Computed values

Formula	Space group	System	experiment	Theory	Remark	Result
RbGaTe2	I-42d, tetragonal	-	-	HSE06+D3	-	formation energy -0.77 eV/atom
Ti2CoSi2	P4/mbm, tetragonal	-	-	r²SCAN	-	elastic constant (C11) 308 GPa; elastic constant (C12) 124 GPa; elastic constant (C13) 107 GPa; elastic constant (C33) 299 GPa; elastic constant (C44) 142 GPa; elastic constant (C66) 152 GPa
BeCu3O4	P-43m	-	-	AM05	-	volume 9.9 Å³/atom
MnCu2Ag2ZnAl2	P4mm, tetragonal	superlattice period 1 + 1	-	r²SCAN	-	density of states within about 0.4 eV of the Fermi level 0.297 states/eV per atom; spin polarisation near the Fermi level -19.21 %; largest spin moment on one atom 3.762 μB
TaRuIrCu	Pmmm, orthorhombic	-	-	SevenNet-l3i5 (machine-learned potential)	doubtful: it relaxed to a cell whose proportions differ from the given one's by over 8%	lowest optical phonon at the zone centre (negative if imaginary) 80.44 cm⁻¹
gallium phosphide (GaP)	-	(Te_P–V_P) defect complex	-	r²SCAN	Te_P–v_P can rearrange into a lower defect	transition level above valence band (+2/0) 0.53 eV
α-quartz-type beryllium fluoride	-	-	volume 11.21 Å³/atom (100 K, diffraction)	r²SCAN	-	volume 10.8 Å³/atom
ZnIn2Te3S	P1, triclinic	-	-	r2SCAN+rVV10 and r2SCAN	-	hole Frohlich coupling 0.655; hole polaron binding 16 meV; mean longitudinal polar phonon 24 meV
NbRuRhPd	Pmmm, orthorhombic	-	-	r²SCAN	-	elastic constant (C44) 170 GPa; elastic constant (C55) 179 GPa; elastic constant (C66) 186 GPa
Cu2FeOCl2	Cmc21	-	-	HSE06	-	theoretical least direct gap 2.51 eV
BiGaSe3	Ama2, orthorhombic	-	-	r2SCAN with spin–orbit coupling	The undoped crystal's own electrons and holes change the coefficient by 10 μV/K or more up to 10¹⁸ per cm³ at 900 K, and the second set's often at heavier doping and lower temperature too. Those values hang on the gap, and on giving electrons and holes the same relaxation time. r2SCAN usually makes a gap too narrow. HSE06 gives these bands a gap of 1.48 eV	undoped Seebeck coefficient (600 K) -461 μV/K; undoped Seebeck coefficient (900 K) -237 μV/K
CdSiF6	R-3, rhombohedral	-	-	GGA-PBEsol	-	lowest optical phonon at the zone centre (negative if imaginary) 106.6 cm⁻¹; mean electronic relative permittivity 2.205; long-wavelength refractive index (mean over directions) 1.485; birefringence (extraordinary less ordinary index) 0.008
YSi2	P6/mmm	+2.4% shear strain between [0001] and [1-100]	-	SevenNet-0 (machine-learned potential)	without LO-TO splitting	highest zone-center phonon frequency 315 cm-1
Ba2CuTaO6	Fm-3m	-	-	r²SCAN	without LO-TO splitting	highest zone-center phonon frequency 754 cm-1
Na4CdO3	Imm2, orthorhombic	-	-	derived from G0W0@HSE06	-	widening of HSE06's gap by G0W0 1.27 eV
Ti4Mn3Rh	P4/mmm, tetragonal	-	-	GGA-PBEsol	-	volume 13.1 Å³/atom
Ca2Cu3Zn4Al	P-4m2	-	-	r²SCAN	-	states at the Fermi level 0.46 per eV per atom
Li2BaMg(PO4)2	P-3	-	-	r²SCAN	-	rms displacement along one axis at 0 K (Li) 0.086 Å; rms displacement along one axis at 0 K (Ba) 0.035 Å; rms displacement along one axis at 0 K (Mg) 0.051 Å; rms displacement along one axis at 0 K (P) 0.039 Å; rms displacement along one axis at 0 K (O) 0.056 Å
Rb8Co3O8	C2/m, monoclinic	-	-	r2SCAN+U	-	hole mass (at 2° from c) 8.2 m_e
BaSr2CaPt	P4/mmm, tetragonal	-	-	r²SCAN	-	log moment slope with log volume 6.63; hydrostatic bulk modulus 23.6 GPa
orthorhombic ZrSi (001)/cubic NdB6 (111) interface	-	-	-	r2SCAN+rVV10	-	work of separation 2.01 J/m²; shortest distance across 1.99 Å; contact potential -0.38 eV
LaPt4Pd	P-6m2	-	-	PET-MAD-S 1.6 (machine-learned potential)	without LO-TO splitting	highest zone-center phonon frequency 223 cm-1
Na2CrTi2Se6	P-1, triclinic	-	-	r²SCAN	-	energy above hull 9 meV/atom; cohesive energy 4.01 eV/atom; density 4.48 g/cm³
K3NdTb2S6	C2/m, monoclinic	-	-	r2SCAN+rVV10	4f levels left out	energy above hull 3 meV/atom; density 4.07 g/cm³